First-principles data

According to PBEsol, rhombohedral Al4C3 (uniaxial strain ∥ [1-100]: -1.5%) has a cell volume per atom of 11.4 Å3/atom. When unstrained Al4C3 (R-3m) is measured, the volume is 11.42 Å³/atom (diffraction). At the HSEsol level, tetragonal BiIn2Ni4Ti4Sb (space group I-4) ((001) plane strained biaxially by -0.5%) shows a cell volume per atom of 16.7 Å3/atom. At the r2SCAN level, cubic AlW6Ge (space group Pm-3) shows a cell volume per atom of 15.3 Å3/atom. According to r2SCAN+U+rVV10, rhombohedral VOHCl (space group R3m) has a cell volume per atom of 13.0 Å3/atom. At the MS0 level, tetragonal Al2Ru3Ta (space group P4/mmm) shows a cell volume per atom of 14.1 Å3/atom. According to PBEsol, monoclinic InAl5Pt4 (space group Cm) has a cell volume per atom of 16.5 Å3/atom. According to HISS, cubic Cu4RhSc (space group F-43m) has a cell volume per atom of 13.5 Å3/atom. According to r2SCAN, orthorhombic Zn3Sm (space group Pnma) has a cell volume per atom of 18.7 Å3/atom. According to r2SCAN, monoclinic Bi3AsSe3 (space group P2_1/m) has a cell volume per atom of 30.9 Å3/atom. At the r2SCAN+rVV10 level, BaBe8As2P4 (space group I-4m2) shows a cell volume per atom of 15.1 Å3/atom. At the PBEsol level, orthorhombic InMoO4 (space group Cmmm) shows a cell volume per atom of 12.0 Å3/atom. According to r2SCAN, orthorhombic LuLiF4 (space group Pnma) has a cell volume per atom of 10.8 Å3/atom. According to r2SCAN+rVV10, monoclinic TaGaPtTe5 (space group P2_1/m) has a cell volume per atom of 27.5 Å3/atom. At the PBEsol level, monoclinic PtNiCs4Se4 (space group Cm) shows a cell volume per atom of 31.5 Å3/atom. At the r2SCAN+rVV10 level, monoclinic BiY2Cs3Se6 (space group C2/m) shows a cell volume per atom of 32.5 Å3/atom. According to r2SCAN, D03 GaFe3 (space group Fm-3m) has a cell volume per atom of 12.2 Å3/atom. In experiments on GaFe3 (Pm-3m), the volume is 12.67 Å³/atom (diffraction).